DFT-r2SCAN predicts that Pt3TiY2Si4 (space group P-4m2) has a mean atomic volume of 17.4 Å3/atom.
Experiment gives Hf3N4 (I-43d) a volume of 10.75 Å³/atom (diffraction). DFT-PBEsol gives Hf3N4 (space group C2/m) a mean atomic volume of 13.0 Å3/atom.